Calculated properties

| Crystal | Space group | Functional | Result | lab value |
|---|---|---|---|---|
| monoclinic K₂VCl₄F₂ | C2/m | r2SCAN+U | largest sphere-integrated spin magnetic moment 0.75 Bohr magnetons | - |
| monoclinic Y₂Fe₃Sn₅ | C2/m | r²SCAN | largest sphere-integrated spin magnetic moment 2.67 Bohr magnetons; E(best non-AM order) − E(best AM order) -56 meV per magnetic atom | - |
| brannerite-type CoV₂O₆ | - | r2SCAN+U | largest sphere-integrated spin magnetic moment 2.57 Bohr magnetons | ordered moment 4.77 μB (for Co, 4 K, neutron powder diffraction) |
| tetragonal La₂IrO₅ | I4/m | r²SCAN | largest sphere-integrated spin magnetic moment 1.03 Bohr magnetons | - |
| monoclinic K₂WCl₆ | C2/m | r2SCAN+U+rVV10 | largest sphere-integrated spin magnetic moment 1.25 Bohr magnetons | - |
| La3Co3Ga | Cmcm | r²SCAN | largest sphere-integrated spin magnetic moment 1.55 Bohr magnetons; E(best non-AM order) − E(best AM order) -119 meV per magnetic atom | - |
| monoclinic CuCrZrS₄ | P2/m | r²SCAN | largest sphere-integrated spin magnetic moment 2.76 Bohr magnetons | - |
| tetragonal Ra₂CuSi₂O₇ | P4̄2₁m | r2SCAN+U | largest sphere-integrated spin magnetic moment 0.72 Bohr magnetons; average spin splitting in the highest 1 eV of occupied states 0.010 eV; mean spin-splitting energy over the first 1 eV of the unoccupied bands 0.00 eV; E(best non-AM order) − E(best AM order) 0.0 meV per magnetic atom | - |
| monoclinic Mn₂Co₂Al₇ | C2/m | r²SCAN | largest sphere-integrated spin magnetic moment 2.65 Bohr magnetons | - |
| monoclinic Hf₄V₂Al₃C₃ | C2/c | r²SCAN | largest sphere-integrated spin magnetic moment 0.11 Bohr magnetons; average spin splitting in the highest 1 eV of occupied states 0.017 eV; mean spin-splitting energy over the first 1 eV of the unoccupied bands 0.019 eV; E(best non-AM order) − E(best AM order) 0.3 meV per magnetic atom | - |
| FeRh2 | I41/amd | r²SCAN | largest sphere-integrated spin magnetic moment 3.31 Bohr magnetons; average spin splitting in the highest 1 eV of occupied states 0.060 eV; mean spin-splitting energy over the first 1 eV of the unoccupied bands 0.10 eV; maximum current spin polarization 7 %; E(best non-AM order) − E(best AM order) 18 meV per magnetic atom | - |
| orthorhombic CaCo₂Ga₃ | Cmcm | r²SCAN | largest sphere-integrated spin magnetic moment 1.46 Bohr magnetons | - |
| monoclinic KFe(SeO₄)₂ | C2/m | r2SCAN+U | largest sphere-integrated spin magnetic moment 4.03 Bohr magnetons | - |
| hexagonal BaCuRu₅O₁₁ | P6₃mc | r²SCAN | largest sphere-integrated spin magnetic moment 1.01 Bohr magnetons; average spin splitting in the highest 1 eV of occupied states 0.007 eV; mean spin-splitting energy over the first 1 eV of the unoccupied bands 0.002 eV; E(best non-AM order) − E(best AM order) 0.6 meV per magnetic atom | - |
| LaScIrO6 | P-31c | r²SCAN | largest sphere-integrated spin magnetic moment 1.16 Bohr magnetons | - |
| monoclinic TlNpSe₂F | P2₁/m | r2SCAN+rVV10 | largest sphere-integrated spin magnetic moment 2.56 Bohr magnetons | - |
| orthorhombic Co₃(BO₃)₂ | P2₁2₁2 | r2SCAN+U | largest sphere-integrated spin magnetic moment 2.63 Bohr magnetons; E(best non-AM order) − E(best AM order) -0.9 meV per magnetic atom | - |
| orthorhombic Co₂As | Amm2 | r²SCAN | largest sphere-integrated spin magnetic moment 1.62 Bohr magnetons | - |
| trigonal Mn₂Ga₂S₅ | P3̄m1 | r2SCAN+rVV10 | largest sphere-integrated spin magnetic moment 4.26 Bohr magnetons | - |
| ZnFeO3 | P-1 | r2SCAN+U | largest sphere-integrated spin magnetic moment 3.29 Bohr magnetons | - |
| tetragonal RuPd₄Pt₅ | P4/mmm | r²SCAN | largest sphere-integrated spin magnetic moment 0.30 Bohr magnetons | - |
| cubic CoNiCuAl | F4̄3m | r²SCAN | largest sphere-integrated spin magnetic moment 1.42 Bohr magnetons | - |
| orthorhombic CrPt₂Cu | Pmmm | r²SCAN | largest sphere-integrated spin magnetic moment 2.93 Bohr magnetons | - |
| tetragonal Sr₂CoN₂ | I4/mmm | r²SCAN | largest sphere-integrated spin magnetic moment 2.06 Bohr magnetons | - |
| monoclinic Na₂NiCl₅ | P2₁/m | r2SCAN+U+rVV10 | largest sphere-integrated spin magnetic moment 1.14 Bohr magnetons | - |
| cubic HfFePdAl | F4̄3m | r²SCAN | largest sphere-integrated spin magnetic moment 1.90 Bohr magnetons | - |
| LiCeSn2 | Cmcm | r²SCAN | largest sphere-integrated spin magnetic moment 1.08 Bohr magnetons | - |
| monoclinic Sc₃Cr₂Mn₇ | C2 | r²SCAN | largest sphere-integrated spin magnetic moment 3.55 Bohr magnetons | - |
| cubic ZrCo₂Zn | Fm3̄m | r²SCAN | largest sphere-integrated spin magnetic moment 1.30 Bohr magnetons | - |
| tetragonal HfTiMoO₆ | P4₂nm | r2SCAN+U | largest sphere-integrated spin magnetic moment 1.12 Bohr magnetons; E(best non-AM order) − E(best AM order) -3.9 meV per magnetic atom | - |
| Ti2Cr | Cmcm | r²SCAN | largest sphere-integrated spin magnetic moment 3.23 Bohr magnetons | - |
| rhombohedral AuCrSe₂ | R3̄m | r²SCAN | largest sphere-integrated spin magnetic moment 2.89 Bohr magnetons | - |